{"formula": "IK", "case": "vacancy-mediated I self-diffusion, rock-salt, q = +1", "xc": "RPA+ on HSE06's orbitals", "migration barrier for the shortest hop (5.02 Å) [eV]": 0.70}
{"formula": "Ag2Zr(SeO3)2F2", "sg": "Cmce", "case": "Zr vacancy, in equilibrium with the phases into which the crystal would decompose", "xc": "r²SCAN with HSE06 band edges", "E_form (EF at midgap) [eV]": 2.49}
{"formula": "CoPSc2", "sg": "Amm2", "xc": "DFT-r2SCAN", "Sc 3d projected DOS at the Fermi level (states/eV per Sc atom)": 0.41, "Co 3d projected DOS at the Fermi level (states/eV per Co atom)": 0.55, "P 3p projected DOS at the Fermi level (states/eV per P atom)": 0.077}
{"formula": "Ba5In4Sb6", "sg": "Pmmn", "xc": "r²SCAN+rVV10", "lowest optical phonon frequency at Γ [cm⁻¹]": 34, "highest phonon frequency at Γ with the non-analytical term correction [cm⁻¹]": 184, "maximum principal static relative permittivity": 19.2}
{"formula": "Mo2RhTi2", "sg": "I4/mmm", "xc": "DFT-r2SCAN", "remark": "metallic, and in good metals electrons carry most of the heat", "electronic thermal conductivity LσT at 300 K (Wiedemann–Franz) [W/mK]": 56, "Pugh's ductility index (B/G)": 2.16, "P-wave velocity VP [km s⁻¹]": 6.37, "transverse sound velocity [km s⁻¹]": 3.40, "average sound velocity [km s⁻¹]": 3.80, "characteristic Debye temperature Θ [K]": 456, "κ_min [W/mK]": 1.2}
{"formula": "AlCl6Y", "sg": "C2", "xc": "r²SCAN+D3(BJ)", "remark": "doubtful", "hole effective mass (harmonic mean over directions) [m0]": 1.941}
{"formula": "O6PbTa2", "sg": "P-31m", "xc": "DFT-PBEsol", "wavenumber of the lowest-lying optical phonon at the Brillouin zone centre (negative if imaginary) [cm⁻¹]": 22.56}
{"formula": "Sb4Sr5", "sg": "Cmce", "xc": "r²SCAN+rVV10", "formation energy [eV atom⁻¹]": -1.25}
{"formula": "Al2CFe4Mn2", "sg": "P4/mmm", "xc": "DFT-r2SCAN", "net magnetic moment μ [μB/atom]": 1.74}
{"formula": "N3WY", "sg": "Pm", "xc": "r²SCAN + spin-orbit coupling", "VB spin splitting [meV]": 5, "α (VB spin splitting) [eV Å]": 0.22, "CB spin splitting [meV]": 8, "conduction-band spin-splitting coefficient α [eV Å]": 0.34}
{"formula": "Cd5OS4", "sg": "I-4m2", "xc": "Boltzmann equation in r²SCAN", "average lattice thermal conductivity at 300 K from the Boltzmann transport equation with r2SCAN [W/mK]": 5.89, "minimum over directions of the lattice thermal conductivity κl at 300 K from r2SCAN Boltzmann transport [W/mK]": 4.33, "highest-to-lowest directional ratio of lattice thermal conductivity κl at 300 K obtained by solving the BTE with r2SCAN force constants": 1.54, "r2SCAN BTE mode-averaged phonon linewidth normalized by frequency at 300 K [%]": 1.27, "fraction of the phonon thermal conductivity carried by interband tunneling at 300 K (r2SCAN BTE) [%]": 2.04}
{"formula": "MnSe", "sg": "P63/mmc", "xc": "r²SCAN, Reuss's bound at 300 K", "r2SCAN Reuss-averaged bulk modulus at 300 K [GPa]": 67.7}
{"formula": "interface between W(110) and CaO(110) (rock salt structure)", "xc": "r²SCAN+rVV10", "remark": "this method failed a lab check: a work of adhesion's change between two substrates", "work of separation [J m⁻²]": 1.62, "work of adhesion (limited to the metal's work of cohesion) [J m⁻²]": 1.62, "Young–Dupré contact angle [°]": 126}
{"formula": "Sb3Te2", "sg": "R-3m", "xc": "DFT (LDA)", "density of electronic states g(E) within roughly 0.2 eV on either side of the Fermi level [states/eV per atom]": 0.615}
{"formula": "ordered NiS0.5Te0.5", "sg": "P-4m2", "case": "constrained to the Cu2STe lattice", "xc": "DFT-PBEsol", "wavenumber of the lowest-lying optical phonon at the Brillouin zone centre (negative if imaginary) [cm⁻¹]": 83.20}
{"formula": "ordered Hf0.25Zr0.75", "sg": "Pmm2", "xc": "DFT-r2SCAN", "stiffness coefficient c44 [GPa]": 40.3, "stiffness coefficient c55 [GPa]": 48.9, "stiffness coefficient c66 [GPa]": 40.7}
{"formula": "As2Ge2Hf3Pd4", "sg": "Immm", "xc": "DFT-r2SCAN", "net magnetic moment μ [μB/atom]": 0.00}
{"formula": "SSn", "sg": "P4/nmm", "case": "(001) surface, 23.0 Å thick film", "xc": "DFT-HSE06", "surface electron affinity (EA) [eV]": 3.37, "experiment": "SSn (Pnma): surface electron affinity = 3.65 eV (single crystal, 300 K, XPS and IPES)"}
{"formula": "ScTi2Zn3", "sg": "P4/mmm", "xc": "DFT-r2SCAN", "antiferromagnetic ordering temperature [K]": 150, "magnetic ordering temperature in the mean-field approximation [K]": 255, "magnon bandwidth [meV]": 311}
{"formula": "Al3NbPd2", "sg": "P4/mmm", "xc": "DFT (LDA)", "remark": "doubtful: it includes the strain energy of another functional's geometry", "formation energy [eV atom⁻¹]": -0.71}
{"formula": "HgPb2Se6Sn3", "sg": "C2/m", "case": "under uniaxial strain of -3% in the [010] direction, other dimensions fixed", "xc": "PET-MAD-S 1.6 (machine-learned potential)", "wavenumber of the lowest-lying optical phonon at the Brillouin zone centre (negative if imaginary) [cm⁻¹]": 10.47}
{"formula": "Co2InSbTa2", "sg": "I-42d", "xc": "DFT-r2SCAN", "shear modulus μ [GPa]": 92.5, "Young's modulus E [GPa]": 236, "Poisson's coefficient ν": 0.28, "mass per unit volume [g cm⁻³]": 11.5, "bulk modulus [GPa]": 177, "universal elastic anisotropy index": 0.15}
{"formula": "Ga12N14O2Zn5", "sg": "Pm", "xc": "DFT-HSE06", "calculated min. direct gap [eV]": 1.93}
{"formula": "O4SnZr", "sg": "I-4m2", "xc": "DFT-r2SCAN", "average LO phonon energy [meV]": 82}
{"formula": "Co25Ni4", "sg": "I-43m", "xc": "r²SCAN + spin-orbit coupling", "orbital magnetic moment of nickel with spins along the a axis [μ_B]": 0.046}
{"formula": "CdTe", "sg": "Pnma", "case": "(010) surface, 9.5 Å thick film", "xc": "DFT-PBEsol", "surface energy [J m⁻²]": 0.21}
{"formula": "ordered Ba0.25Sr0.75F2", "sg": "Pm-3m", "case": "temperature: 300 K", "xc": "DFT-r2SCAN", "median mean free path Λ of thermal energy carriers [nm]": 35, "median speed of heat-carrying phonons [km s⁻¹]": 2.6, "median lifetime of heat-carrying phonons [ps]": 11}
{"formula": "Ba2O6SnTi", "sg": "P4/mmm", "case": "+5.4% shear, axes [001] and [110]", "xc": "GLLB-SC", "me* [m0]": 0.45}
{"formula": "Ca3Cu4O12Ra2Tl2", "sg": "I4/mmm", "xc": "r²SCAN+U", "calculated band gap Eg [eV]": 0.06}
{"formula": "Ta4GaAlB2", "sg": "P-6m2", "xc": "DFT-r2SCAN", "real permittivity ε′ at 633 nm": 4.8, "imaginary part of the dielectric constant at a wavelength of 633 nm": 16}
{"formula": "BaK4S8V2", "sg": "Ibam", "xc": "r²SCAN+rVV10", "volume per atom [Å3/atom]": 26.8, "experiment": "volume = 27.10 Å³/atom (153 K, diffraction)"}
{"formula": "InSbSe3", "sg": "Cmc2_1", "case": "2D sheet, 1 monolayer", "xc": "r²SCAN+D3(BJ)", "hole effective mass (harmonic mean over directions) [m0]": 0.334}